{"formula": "Rh₂AlSi₂", "sg": "P3̄m1, no. 164", "case": "in the unit cell of Ni₂AlSi₂", "xc": "HISS", "DOS near EF (about ±0.2 eV) [states/eV per atom]": 0.150}
{"formula": "GaB₃P₂Sb₂", "sg": "Cmm2, no. 35", "xc": "DFT-PBEsol", "remark": "doubtful: differences from other cells or methods may come from unequal k-meshes, smearings or other settings", "coefficient of linear expansion at 300 K averaged over the three principal axes [ppm/°C]": 4.466, "average Grüneisen parameter at 300 K": 0.747}
{"formula": "MoWB", "sg": "P4/nbm, no. 125", "case": "superlattice with 2/2 periodicity", "xc": "WC", "DOS near EF (about ±0.4 eV) [states/eV per atom]": 0.596}
{"formula": "PbBi₂Po₂S₂", "sg": "R3̄m, no. 166", "case": "temp. 300 K", "xc": "r²SCAN+rVV10", "frequency at 50% cumulative lattice thermal conductivity [cm^-1]": 22, "frequency at 90% cumulative lattice thermal conductivity [cm^-1]": 92}
{"formula": "Ta₃Al₃B", "sg": "Fd3̄m, no. 227", "xc": "DFT-r2SCAN", "electronic density of states N(EF) with SO coupling [per eV per atom]": 0.32, "cohesion energy calculated with SO coupling [eV per atom]": 6.06}
{"formula": "Ca₃Mn₅Cl₁₆", "sg": "Cm, no. 8", "xc": "r²SCAN+U+rVV10", "average volume per atom [A^3/atom]": 25}
{"formula": "(001)-oriented C₄H₁₆Ga₂MnN₄S₄ surface", "sg": "C2/c, no. 15", "case": "outermost layer half a plane of S, subsurface 2 H, from the bulk band edges", "xc": "DFT-HSE06", "surface ionization energy [eV]": 6.6}
{"formula": "β-Ga₂O₃ (001) with a TiAl₂ overlayer", "xc": "DFT-r2SCAN", "energy per unit interface area [J/m^2]": -1.85}
{"formula": "C₆H₆AgBF₄N₄", "sg": "Pc, no. 7", "xc": "r²SCAN+rVV10", "elastic stiffness constant C46 [GPa]": -2.0}
{"formula": "Ba₃OSe₂", "sg": "P3̄m1, no. 164", "xc": "OFR2", "direction-averaged hole mass mh (harmonic mean) [m₀]": 0.588}
{"formula": "Ti₅WIr₄", "sg": "P4/mmm, no. 123", "xc": "DFT-r2SCAN", "density of electronic states at εF [per eV per atom]": 0.84}
{"formula": "Ni₄PdPt₅", "sg": "Pmmm, no. 47", "xc": "DFT-r2SCAN", "electronic density of states N(EF) with SO coupling [per eV per atom]": 0.94}
{"formula": "Cu2ZnSiTe3S", "sg": "Cm", "case": "at 300 K", "xc": "DFT-r2SCAN", "frequency at 50% cumulative lattice thermal conductivity [cm^-1]": 35, "frequency at 90% cumulative lattice thermal conductivity [cm^-1]": 64}
{"formula": "Mn3Br7Cl", "sg": "P3m1", "xc": "r²SCAN+U+rVV10", "average volume per atom [A^3/atom]": 26}
{"formula": "MgCu2-type ZrFe₂", "xc": "DFT-r2SCAN", "formation energy [eV per atom]": -0.2, "measured": "formation enthalpy = -75 kJ/mol (298.15 K, value recommended from a review of earlier thermodynamic measurements)"}
{"formula": "MgMnF₄", "sg": "P2₁/c, no. 14", "xc": "r²SCAN+U", "square root of the per-axis mean-square displacement (MSD) of Mg at 298 K [angstrom]": 0.083, "square root of the per-axis mean-square displacement (MSD) of Mn at 298 K [angstrom]": 0.089, "square root of the per-axis mean-square displacement (MSD) of F at 298 K [angstrom]": 0.106}
{"formula": "Lu₂NCl₃", "sg": "C2/m, no. 12", "xc": "DFT-HSE06", "computed smallest direct band-gap energy Eg,dir [eV]": 3.82, "computed Eg^SOC [eV]": 3.11}
{"formula": "CaZnOSe", "sg": "P6₃mc, no. 186", "case": "electrons as charge carriers", "xc": "r²SCAN + SOC", "Seebeck coefficient (1e+18 cm⁻³ doping, 300 K) [μV/K]": -308, "Seebeck coefficient (1e+19 cm⁻³ doping, 300 K) [μV/K]": -132, "Seebeck coefficient (1e+20 cm⁻³ doping, 300 K) [μV/K]": -35}
{"formula": "Cr₃Sn", "sg": "Pm3̄n, no. 223", "xc": "DFT (LDA)", "DOS near EF (about ±0.4 eV) [states/eV per atom]": 0.958}
{"formula": "GdPdSb", "sg": "F4̄3m, no. 216", "xc": "DFT-r2SCAN", "lowest q = 0 optical phonon frequency ν_opt (minus sign if imaginary) [cm^-1]": 135.2}
{"formula": "ZnAl₂GeN₄", "sg": "I4̄, no. 82", "xc": "DFT-r2SCAN", "modulus of elasticity in shear [GPa]": 118, "elastic modulus [GPa]": 297}
{"formula": "In3GaTe4", "sg": "Cm", "xc": "r²SCAN+D3(BJ)", "average volume per atom [A^3/atom]": 35}
{"formula": "YSc2Cu4Si4", "sg": "Immm", "xc": "DFT-r2SCAN", "colour parameter L*": 76, "colour parameter a*": 0.00, "b* (CIELAB color)": 1, "metric chroma C*ab": 1}
{"formula": "stannous monofluorophosphate", "sg": "P2₁/c, no. 14", "case": "self-trapped hole (STH)", "xc": "r²SCAN+rVV10", "polaron binding energy [eV]": 0.72, "trap level above the valence band edge [eV]": 2.41, "lattice deformation energy [eV]": 1.69, "barrier height for site-to-site hopping [eV]": 0.41}